First-principles data

zinc(II) oxide, at 4 GPa
functional: DFT (PBEsol)
frequency of the lowest Γ-point optical mode (negative values denote imaginary frequencies): 89.28 cm^-1
mean κ_lat (T = 300 K): 45.57 W/m·K
κ_lat ⊥ c at 300 K: 42.33 W/m·K
lattice thermal conductivity in the c direction at 300 K: 52.03 W/m·K
isotropic average of the lattice thermal conductivity tensor at 300 K in the absence of isotopic disorder: 51.27 W/m·K
observed: ZnO (P63mc) at ambient pressure: thermal conductivity 0.6 W/(cm K), thermal conductivity 42 W/(m K) (in the basal plane, 295 K, time-domain thermoreflectance), thermal conductivity 54 W/(m K) (single crystal, along c, 300 K)

InAu₃Na₂ (space group R-3m)
functional: DFT (r2SCAN)
theoretical band gap E_g: 0.00 eV

BiSiTe3 (space group P-31m)
functional: r2SCAN+rVV10
mass per unit volume: 6.11 g/cm³
formation energy ΔE_cp relative to the most competing phases: -49 meV per atom
cohesive energy of the solid: 3.19 eV per atom

RuB (space group P-6m2)
functional: DFT (r2SCAN)
mass per unit volume: 9.24 g/cm³
formation energy ΔE_cp relative to the most competing phases: -58 meV per atom
cohesive energy of the solid: 6.60 eV per atom
N(E_F): 0.25 per eV per atom

wurtzite-derived zinc silicon nitride
functional: r2SCAN+rVV10
K_0: 218 GPa

TiHfCN (space group P4/mmm)
functional: DFT (PBEsol)
directionally averaged resistivity–mean free path product: 10.14 10⁻¹⁶ Ω m²
basal-plane resistivity scaling figure of merit (ρ_0λ): 10.41 10⁻¹⁶ Ω m²
product of resistivity and electron mean free path along the c direction: 9.632 10⁻¹⁶ Ω m²
Hill-averaged Poisson ratio: 0.208
aggregate compressional wave velocity V_P: 7.419 km s⁻¹
transverse wave speed c_T in a polycrystalline solid: 4.506 km s⁻¹
observed: TiHfCN (alloy, Fm-3m): Poisson's ratio 0.21 (sound velocity)

hexagonal Laves phase Mg₂Ca
functional: DFT (PBEsol)
mass per unit volume: 1.778 g/cm³
average nearest-neighbour interatomic distance: 3.225 angstrom
Ca-site bond length averaged over the 16 nearest neighbours: 3.653 angstrom

Ag (space group Fm-3m), +1.5% shear strain between [001] and [110]
functional: MACE-MPA-0 (machine-learned potential)
strain energy E_s: 0.517 meV per atom
τ_shear: 0.614 GPa

MnRuBr5 (space group P1)
functional: r2SCAN+U+rVV10
V/N: 26.7 A^3/atom

Mn₂MgSrO₄ (space group I-42m)
functional: DFT (r2SCAN)
ΔE_f: -2.36 eV per atom

SnHfTl₂Se₄ (space group C2/c)
functional: r2SCAN+rVV10
mass per unit volume: 7.74 g/cm³
formation energy ΔE_cp relative to the most competing phases: -4 meV per atom
cohesive energy of the solid: 4.10 eV per atom

germanium tetrahydride (space group C222₁)
functional: r2SCAN+D4
mass per unit volume: 2.07 g/cm³